Task: estimate the r2SCAN+U and HSE06 result for orthorhombic TmCrO<sub>3</sub>.
Answer: electronic permittivity 4.57, ionic permittivity 10.9, refractive index 2.14, birefringence 0.040, reflectance below the gap 0.131 and electronic polarisability 6.89 Å³ per formula unit

Task: estimate the r2SCAN result for hexagonal Fe<sub>3</sub>Sn.
Answer: states at Fermi level with spin-orbit coupling 0.52 per eV per atom

Task: estimate the r2SCAN+rVV10 result for Rb<sub>4</sub>Al<sub>2</sub>S<sub>5</sub> (space group Pna2<sub>1</sub>).
Answer: shear modulus 12.2 GPa, Young's modulus 31.7 GPa, Poisson ratio 0.30, density 2.94 g/cm³, hydrostatic bulk modulus 26.1 GPa and universal anisotropy index 0.18

Q: What does PBEsol+D3(BJ) give for LiLa<sub>2</sub>CuO<sub>2</sub>S<sub>2</sub> (space group P-4m2)?
A: The formation energy is -2.46 eV/atom.

Task: estimate the r2SCAN result for the (001) face of AgAs<sub>3</sub>O<sub>8</sub> (space group C2/m) (terminated by a half-occupied layer of Ag, with O beneath).
Answer: outer atoms move out from slab middle (Ag) -0.28 Å

Task: estimate the r2SCAN+rVV10 result for ZrSeS (space group P3m1).
Answer: shear modulus 24.5 GPa, Young's modulus 59.9 GPa, Poisson ratio 0.22, density 4.62 g/cm³, hydrostatic bulk modulus 28.9 GPa and universal anisotropy index 4.2

Q: What does r2SCAN+rVV10 shifted to the HSE06 gap give for C7H6N6O6 (space group P-1)?
A: The refractive index at long wavelengths is 1.99, the electronic permittivity is 3.95, the refractive index at 589 nm is 2.18, the birefringence at long wavelengths is 0.709, the birefringence at 589 nm is 1.013 and the Abbe number is 4.3.

Task: estimate the r2SCAN result for RhPd<sub>5</sub>Al<sub>6</sub> (space group Cmmm).
Answer: formation energy -0.92 eV/atom

Task: estimate the r2SCAN+rVV10 with HSE06 band edges result for a Se vacancy in Ba<sub>2</sub>AsSe<sub>3</sub>Br (space group Pnma) (defect on 8d at 0.21, 0.0, 0.42, under the growth conditions where it forms most easily) (remark: further charges may be stable).
Answer: formation energy with Fermi level in mid gap 1.24 eV

Q: What does r2SCAN give for Y<sub>4</sub>PdIn (space group F-43m)?
A: The mean Bader charge (Y) is 1.15 e, the mean Bader charge (Pd) is -2.63 e and the mean Bader charge (In) is -1.79 e.

Q: What does HSE06 give for the complex formed by a Si atom occupying an Y lattice site and an O interstitial in bixbyite Y<sub>2</sub>O<sub>3</sub> (remark: the host may rearrange around Si_Y–O_i(+3))?
A: The net spin moment (charge +3) is 0 μB.

Task: estimate the r2SCAN result for AgNpO<sub>4</sub> (space group P2<sub>1</sub>/c).
Answer: mean Bader basin volume (Ag) 18.8 Å³, mean Bader basin volume (Np) 13.8 Å³ and mean Bader basin volume (O) 14.3 Å³

Task: estimate the r2SCAN shifted to the HSE06 gap result for Ba<sub>2</sub>RhO<sub>5</sub> (space group Pnma).
Answer: refractive index at long wavelengths 2.75, electronic permittivity 7.55, refractive index at 589 nm 3.73, birefringence at long wavelengths 0.097, birefringence at 589 nm 0.684 and onset of direct absorption at 1 per μm 1.71 eV

Task: estimate the r2SCAN result for Ca2Rh4Sn3Sb (space group P-4m2).
Answer: reflectance (450 nm) 41 %, reflectance (550 nm) 52 %, reflectance (633 nm) 62 % and reflectance (650 nm) 63 %

Task: estimate the PBEsol result for TiBi2FeO6 (space group R-3) (-3% biaxial strain in the (0001) plane).
Answer: volume 11.8 Å³/atom

Q: What does optB88-vdW give for GeS<sub>2</sub> (space group P3<sub>1</sub>21) (+1.5% (0001) biaxial strain)?
A: The volume is 24.0 Å³/atom.
Experiment gives unstrained GeS2 (I-42d) a volume of 22.88 Å³/atom (diffraction).

Task: estimate the r2SCAN+rVV10 result for La<sub>6</sub>MnTe<sub>2</sub> (space group P-62m).
Answer: shear modulus 21.2 GPa, Young's modulus 54.4 GPa, Poisson ratio 0.28, density 6.62 g/cm³, hydrostatic bulk modulus 40.9 GPa and universal anisotropy index 0.51

Q: What does r2SCAN+rVV10 give for GaSb<sub>4</sub>Te<sub>7</sub> (space group P-3m1)?
A: The states at the Fermi level per eV per atom of its element (Ga 4s) is 0.58, the states at the Fermi level per eV per atom of its element (Ga 4p) is 0.028, the states at the Fermi level per eV per atom of its element (Sb 5s) is 0.056, the states at the Fermi level per eV per atom of its element (Sb 5p) is 0.096, the states at the Fermi level per eV per atom of its element (Te 5s) is 0.005 and the states at the Fermi level per eV per atom of its element (Te 5p) is 0.27.

Task: estimate the r2SCAN result for ScAuSi (space group P6<sub>3</sub>mc).
Answer: states at the Fermi level 0.15 per eV per atom

Task: estimate the r2SCAN+rVV10 result for RbBeCl<sub>3</sub> (space group C2/m).
Answer: quadrupole coupling size (Be) 0.314 MHz and highest NQR line (Be) 0.178 MHz

Task: estimate the HSE06 result for a Pm atom occupying an Ag lattice site in Ba<sub>4</sub>AgAuO<sub>6</sub> (space group Cmcm) (remark: further charges may be stable; 4f levels left out).
Answer: transition level above valence band (+2/0) 1.87 eV and transition level below conduction band (+2/0) 1.20 eV

Q: What does r2SCAN+rVV10 give for Ge<sub>2</sub>TeI<sub>2</sub> (space group R-3m)?
A: The electron effective mass is 0.60 m_e.

Q: What does r2SCAN+U give for Cr<sub>5</sub>O<sub>12</sub> (space group R-3c)?
A: The volume is 15.0 Å³/atom.

Task: estimate the r2SCAN+rVV10 result for As2S3O12 (space group P21/c).
Answer: electrons per atom (filled shells, O 2p) 4.8 and band centre from the valence band top (filled shells, O 2p) -2.92 eV

Task: estimate the r2SCAN result for Sc<sub>3</sub>SeS<sub>2</sub> (space group P-3m1) (spin polarisation off).
Answer: volume 18.6 Å³/atom

Task: estimate the r2SCAN+rVV10 result for Ti<sub>2</sub>VMo<sub>2</sub> (space group I4/mmm).
Answer: formation energy -0.03 eV/atom

Task: estimate the LDA result for CsBrF<sub>6</sub> (space group R-3m) (+1.5% (11-20) biaxial strain).
Answer: energy relative to the unstrained cell 0.927 meV/atom and mean in-plane stress, positive in tension 0.591 GPa

Task: estimate the r2SCAN result for Zr<sub>5</sub>C<sub>4</sub>N (space group Immm).
Answer: reflectance (450 nm) 38 %, reflectance (550 nm) 38 %, reflectance (633 nm) 39 % and reflectance (650 nm) 39 %

Task: estimate the r2SCANh result for tetragonal perovskite BaTiO<sub>3</sub>.
Answer: theoretical band gap 3.08 eV
In experiments on BaTiO3 (P4mm), the band gap is 3.3 eV (perovskite, approximate).

Q: What does r2SCAN+rVV10 give for fcc Au(100) on a PbFCl-type LaSF(001) substrate, lattice match 2 (remark: this method failed a lab check: work of separation)?
A: The work of separation is 0.965 J/m².

Q: What does r2SCAN give for Fe4Ir4Mn4AlGa3 (space group P-43m)?
A: The volume is 13.5 Å³/atom.

Task: estimate the r2SCAN result for K<sub>7</sub>CaY<sub>2</sub>B<sub>15</sub>O<sub>30</sub> (space group R32).
Answer: elastic constant (C11) 64.7 GPa, elastic constant (C12) 22.5 GPa, elastic constant (C13) 33.8 GPa, elastic constant (C33) 76.2 GPa, elastic constant (C44) 34.3 GPa and elastic constant (C14) 19.5 GPa